Calculated properties

| crystal | space group | functional | average volume per atom [Å3/atom] | experiment |
|---|---|---|---|---|
| SrIn2P2 | R-3m | optB88-vdW | 26.8 | SrIn2P2 (P63/mmc): volume = 25.86 Å³/atom (90 K, diffraction) |
| WCoB | Pnma | DFT (r2SCAN) | 10.1 | volume = 10.20 Å³/atom (diffraction) |